Calculated properties

RbNa5 (P-3m1) was studied in TPSS, where its average DOS within approximately ±0.4 eV of the Fermi level equals 0.548 states/eV per atom.
RuIr (P4/mmm) was studied in r2SCAN, where its average DOS within approximately ±0.4 eV of the Fermi level equals 0.897 states/eV per atom and its alloy formation energy referenced to the Fm3̄m phases of iridium and ruthenium equals -94.21 meV atom⁻¹.
Within WC, ZrScRu2 (P4/mmm) is found to have an average DOS within approximately ±0.4 eV of the Fermi level of 0.495 states/eV per atom.
Within PBE, Mo is found to have an average DOS within approximately ±0.4 eV of the Fermi level of 0.662 states/eV per atom.
Within PBEsol, Ag is found to have an average DOS within approximately ±0.4 eV of the Fermi level of 0.272 states/eV per atom, a shear modulus (VRH average) of 37.46 GPa, a Young's modulus (Voigt–Reuss–Hill average) of 101.7 GPa, an elastic tensor component C11 of 146.3 GPa, an elastic tensor component C12 of 105.9 GPa and an elastic tensor component C44 of 56.57 GPa. As measured, it has a shear modulus of 28 GPa (fcc), a Young's modulus of 79 GPa (polycrystal, 291 K, worked, static or longitudinal vibrations), a C11 of 124 GPa (single crystal, 300 K), a C12 of 89.7 GPa (fcc, single crystal, 298 K) and a C44 of 46 GPa (fcc, single crystal).
In1 Sn1 (P4/mmm, No. 123) was studied in PBE+D3(BJ), where its average DOS within approximately ±0.4 eV of the Fermi level equals 0.526 states/eV per atom.
In1 Pd1 Zn1 Zr2 (Cmmm, No. 65) was studied in SCAN, where its average DOS within approximately ±0.4 eV of the Fermi level equals 0.566 states/eV per atom.
A freestanding sheet of Nb1 Se2 was studied in PBEsol, where its average DOS within approximately ±0.4 eV of the Fermi level equals 0.709 states/eV per atom.
Ta (Im-3m) was studied in WC, where its average DOS within approximately ±0.4 eV of the Fermi level equals 1.282 states/eV per atom.
Within WC, Mn2NiPd3Ge3 (Amm2) is found to have an average DOS within approximately ±0.4 eV of the Fermi level of 0.540 states/eV per atom, a spin polarisation near the Fermi level of -48.42 % and a largest single-site spin moment (m_max) of 3.443 Bohr magnetons.
Ag1 Rh1 (P4/mmm, No. 123) was studied in PBE, where its average DOS within approximately ±0.4 eV of the Fermi level equals 1.301 states/eV per atom, its spin polarisation near the Fermi level equals -28.92 % and its largest single-site spin moment (m_max) equals 0.667 Bohr magnetons.
C4 Ta3 Ti1 (Pm3̄m, No. 221) was studied in SCAN, where its average DOS within approximately ±0.4 eV of the Fermi level equals 0.287 states/eV per atom.
Nb was studied in BLYP, where its average DOS within approximately ±0.4 eV of the Fermi level equals 1.447 states/eV per atom.
Selenium on the arsenic site (Se_As) (site 2 of 2) in As2 Ga3 N1 (P3m1, No. 156) (1 out of 8) was studied in PBE+D3(BJ), where its average DOS within approximately ±0.4 eV of the Fermi level equals 0.096 states/eV per atom.
Within PBEsol, MgPbSe2 (P4/mmm) is found to have an average DOS within approximately ±0.4 eV of the Fermi level of 0.049 states/eV per atom, a shear modulus (VRH average) of 32.62 GPa, a Young's modulus (Voigt–Reuss–Hill average) of 82.17 GPa, an ω_max(Γ) of the simulation cell of 135.3 cm^-1, a mixing enthalpy with respect to Fm3̄m PbSe and Fm3̄m MgSe of 121.6 meV atom⁻¹ and a Voigt-Reuss-Hill Poisson ratio ν_VRH of 0.259.
Within r2SCAN, La3 Sr1 (Pm3̄m, No. 221) is found to have an average DOS within approximately ±0.4 eV of the Fermi level of 1.510 states/eV per atom.